W2B(101) deposited on ZnTe(110) was studied in r²SCAN+rVV10, where its minimum interfacial distance equals 2.11 angstrom and its potential step due to the interface dipole equals 0.05 eV.
Within r²SCAN shifted to the HSE06 gap, Sr3AlN3 (space group P63/m) is found to have a real part of the refractive index at 589 nm with the electric field perpendicular to c of 2.77 and a RI at 589 nm (along c) of 2.35.
Within DFT-r2SCAN, Ti4PdAg (space group P4/mmm) is found to have an imaginary part of the dielectric constant due to interband transitions at 3 eV of 13 and an imaginary part of the dielectric constant due to interband transitions at 5 eV of 6.8.
Within DFT-PBEsol, the point defect Sb(Ge) (site 6 of 9) in Ge9Si7 (space group P3m1) (on 1 of 27 sublattice sites) is found to have a substitution energy E_sub of 0.90 eV.
GaP was studied in r²SCAN+D3 (remark: without LO-TO splitting), where its highest optical phonon frequency at Γ equals 366 cm^-1. As measured, GaP (F-43m) has a highest zone-centre phonon of 364.8 cm⁻¹ (far-infrared ellipsometry).
Ba4PtAu (space group C2/c) was studied in r²SCAN+rVV10, where its formation energy from the elements equals -0.57 eV/atom.
Within DFT-r2SCAN, Rh4Pt3 (space group Imm2) is found to have a density of states within about 0.2 eV of the Fermi energy of 1.547 states/eV per atom.
Within vdW-DF-C09, the point defect Sb(Ga)^{0} (site 1 of 6) in Ga6P4AsSb (space group Pm) (24-site supercell, all Δμ = 0 relative to the elemental phases) (remark: doubtful: it includes the strain energy of another functional's geometry) is found to have a defect formation energy of 2.66 eV.
Within DFT-r2SCAN, La2MnAgAs2O2 (space group P-4m2) (at T = 600 K) is found to have a median phonon mean free path for heat conduction of 4.0 nm, a median phonon group velocity (heat-carrying modes) of 2.3 km/s and a median heat-carrier lifetime of 2.7 ps.
Ba4Pd4Si3 (space group C2/c) was studied in DFT-r2SCAN, where its formation energy from the elements equals -0.69 eV/atom.
RbFeP2O7 (space group P21/c) was studied in r²SCAN+U, where its E above hull equals 0.0 meV per atom and its crystallographic density Dx equals 3.47 g cm⁻³.
Within DFT-r2SCAN, Ta3PtN (space group Cmcm) is found to have a N_5d(EF) of Ta in states/(eV·Ta atom) of 0.69, a N_5d(EF) of Pt in states/(eV·Pt atom) of 0.36 and a N_2p(EF) of N in states/(eV·N atom) of 0.051.
C3H10N2O3 (space group P21/c) was studied in r²SCAN+rVV10, where its shortest H–O distance equals 0.98 angstrom, its shortest H–N distance equals 1.01 angstrom, its shortest C–H distance equals 1.09 angstrom and its shortest C–O distance equals 1.27 angstrom.
Within r²SCAN+rVV10, C11H15N5OS2 (space group P-1) is found to have an E above hull of 244 meV per atom, a cohesion energy of 4.56 eV/atom and a crystallographic density Dx of 1.47 g cm⁻³.
Within DFT-r2SCAN, Ti2W3Si4 (space group P21/c) is found to have a Ti 3d orbital occupancy per atom of 3.0, an occupied Ti 3d band centre relative to EF of -2.42 eV, a W 5d orbital occupancy per atom of 5.3, an occupied W 5d band centre relative to EF of -3.47 eV, a Si 3p orbital occupancy per atom of 2.9 and an occupied Si 3p band centre relative to EF of -4.65 eV.
Within DFT-r2SCAN, B10Co85Ga5 metallic glass (remark: a learned potential made the glass; some cells are partly ordered) is found to have a vibrational specific heat (harmonic, T = 100 K) of 0.231 J/g·K, a vibrational specific heat (harmonic, T = 150 K) of 0.317 J/g·K, a vibrational specific heat (harmonic, T = 200 K) of 0.363 J/g·K, a vibrational specific heat (harmonic, T = 250 K) of 0.391 J/g·K, a vibrational specific heat (harmonic, T = 300 K) of 0.408 J/g·K and a vibrational specific heat (harmonic, T = 400 K) of 0.427 J/g·K.
BiCrO3 (space group R-3c) was studied in DFT-r2SCAN (remark: not the ground state), where its formation energy from the elements equals -1.80 eV/atom.
The point defect Mo(As) in AgAsTeO6 (space group P-31c) was studied in r²SCAN with HSE06 band edges, where its Franck–Condon relaxation energy on hole trapping by the 0 charge state equals 0.47 eV, its ⟨ħω⟩ (h⁺ capture, initial q = 0) equals 68 meV and its spectral width of the emission at T = 300 K (h⁺ capture, initial q = 0) equals 0.45 eV.
MgP2 (space group P43212) was studied in DFT-r2SCAN, where its mean atoms-in-molecules (AIM) charge on Mg equals 1.61 e and its mean atoms-in-molecules (AIM) charge on P equals -0.80 e.
Within r²SCAN+rVV10, the (100) surface of CsNaY3(O2)F9 (space group Ama2) is found to have a valence band maximum below the vacuum level of 6.06 eV.
Within HSE06+SOC, electrons in CaBi2O6 (space group P42/mnm) is found to have a S at carrier concentration 1e+18 cm⁻³ and T = 900 K of -468 μV/K, a S at carrier concentration 1e+19 cm⁻³ and T = 900 K of -280 μV/K and a S at carrier concentration 1e+20 cm⁻³ and T = 900 K of -115 μV/K.
Within r²SCAN+rVV10, Bi4O4I3Cl (space group Amm2) is found to have a magnetic moment of 0.00 μ_B/atom.
the Ba2ZnSi2O7(110) surface (space group C2/c) (O termination above O and Si) was studied in DFT-r2SCAN, where its surface formation energy equals 0.76 J/m^2.
Within PET-OMat-S (machine-learned potential), Pt7Ge (space group Fm-3m) (uniaxial strain ∥ [110]: -1%) is found to have a volume of 15.6 Å^3/atom.
rhodonite (MnSiO3) was studied in r²SCAN+U, where its lattice vibrational free energy at 50 K equals 84 meV per atom, its lattice vibrational free energy at 100 K equals 83 meV per atom, its lattice vibrational free energy at 200 K equals 74 meV per atom, its lattice vibrational free energy at 298 K equals 60 meV per atom, its lattice vibrational free energy at 600 K equals -17 meV per atom and its lattice vibrational free energy at 1000 K equals -173 meV per atom.
Within DFT-r2SCAN, Hf2VRu5B2 (space group P4/mbm) is found to have a ρλ along the worst axis of 27.2 ×10⁻¹⁶ Ω m².
Within DFT-r2SCAN, GdYH2O2 (space group P-4m2) is found to have a volume of 12.6 Å^3/atom.
Within r²SCAN+U, CaMn4O8 (space group R-3m) is found to have a N_3d(EF) of Ca in states/(eV·Ca atom) of 0.032, a N_3d(EF) of Mn in states/(eV·Mn atom) of 0.31 and a N_2p(EF) of O in states/(eV·O atom) of 0.11.
Within DFT-r2SCAN, Mo2SiGe3 (space group Cm) is found to have a direction-averaged Drude plasma frequency of 2.121 eV and a bulk resistivity × MFP, directional mean of 63.48 10⁻¹⁶ Ω m².
Within DFT-r2SCAN, Li8GeO6 (space group P63cm) (at T = 600 K) is found to have a 50% quantile of the κL-weighted phonon frequency distribution of 80 cm^-1 and a 90% quantile of the κL-weighted phonon frequency distribution of 147 cm^-1.
TlMnCrS3 (space group P21/m) was studied in DFT-r2SCAN, where its volume equals 21.8 Å^3/atom.
the Rh2TiAl(101) surface (space group I4/mmm) (a half-occupied layer of Ti termination above Rh) was studied in DFT-r2SCAN, where its perpendicular relaxation of the outermost titanium atoms away from the slab's central plane equals -0.21 angstrom.